RbSbF3Br [P-1, No. 2] was studied in DFT-HSE06, where its formation energy per atom equals -2.27 eV atom⁻¹.

Within r²SCAN+U, Li2Mn2(SO4)3 [C2/c] is found to have a formation energy per atom of -1.94 eV atom⁻¹.

YAu2 [I4/mmm] was studied in rev-vdW-DF2, where its formation energy per atom equals -0.92 eV atom⁻¹. When it is measured, the formation enthalpy is -253.8 kJ/mol (high-temperature direct synthesis calorimetry).

CoIr6Al [P4/mmm, No. 123] was studied in DFT-r2SCAN, where its formation energy per atom equals -0.17 eV atom⁻¹.

SrSmCoO4 [I4mm, No. 107] was studied in DFT-HSE06, where its formation energy per atom equals -2.57 eV atom⁻¹.

Within DFT-PBEsol, double perovskite Cs2NaBiCl6 is found to have a formation energy per atom of -1.67 eV atom⁻¹.

SrMg5As4 [P-3m1, No. 164] was studied in DFT-PBEsol, where its formation energy per atom equals -0.78 eV atom⁻¹.

Cd2Sn2PSb3 [C2, No. 5] was studied in DFT-r2SCAN, where its formation energy per atom equals -0.09 eV atom⁻¹.

Ca2SiTe4 [P21/m, No. 11] was studied in MACE-MPA-0+D3(BJ) (machine-learned potential), where its formation energy per atom equals -0.90 eV atom⁻¹.

Within GAM, rock-salt ZnPo is found to have a formation energy per atom of 0.17 eV atom⁻¹.

NaLi2Gd2AlSi2O8F4 [Ibca, No. 73] was studied in DFT-HSE06, where its formation energy per atom equals -3.20 eV atom⁻¹.

Within DFT-r2SCAN, Zr2CuSi [P21/m, No. 11] is found to have a formation energy per atom of -0.57 eV atom⁻¹.

Within SCAN, Ag2Si3 [P-3m1] (remark: doubtful: it includes the strain energy of another functional's geometry) is found to have a formation energy per atom of 0.45 eV atom⁻¹.

Mg5CdO6 [C2/m, No. 12] was studied in DFT-r2SCAN, where its formation energy per atom equals -2.63 eV atom⁻¹.

TiNiGe4 [F222, No. 22] was studied in DFT-r2SCAN, where its formation energy per atom equals 0.00 eV atom⁻¹.

SrUN2 [R-3m, No. 166] was studied in DFT-r2SCAN, where its formation energy per atom equals -1.41 eV atom⁻¹.